First-principles data

r2SCAN+U shifted to the HSE06 gap run on tetragonal Ce2O2BrCl (No. 99) finished: zero-frequency electronic refractive index = 1.96, electronic part of the relative permittivity (εel) = 3.84, RI at 589 nm = 1.99, birefringence in the long-wavelength limit = 0.044, birefringence value (Δn) at λ = 589 nm = 0.046, Abbe value = 43
r2SCAN run on rhombohedral LaY2Cu2Al7 (No. 166) finished: elastic stiffness constant C11 = 174 GPa, elastic stiffness constant C12 = 43.4 GPa, elastic stiffness constant C13 = 54.7 GPa, elastic stiffness constant C33 = 173 GPa, elastic stiffness constant C44 = 79.4 GPa, elastic stiffness constant C14 = -3.7 GPa
r2SCAN+rVV10 shifted to the HSE06 gap run on tetragonal Ba2Ca2Bi2S (No. 139) finished: calculated absorption threshold measured from the band-gap energy = 0.02 eV, direct-transition absorption onset at α = 10 × 10⁴ cm⁻¹ = 1.83 eV, direct contribution to the absorption coefficient at 589 nm = 20 per μm, theoretical maximum power conversion efficiency of a 0.5 μm thick solar cell from direct absorption = 30.1 %
r2SCAN run on ZnSiO3 ilmenite, -1.5% uniaxial strain along [1-100] finished: volume per atom = 8.9 Å³/atom [measured: unstrained ZnSiO3 (C2/c): volume 11.05 Å³/atom (diffraction)]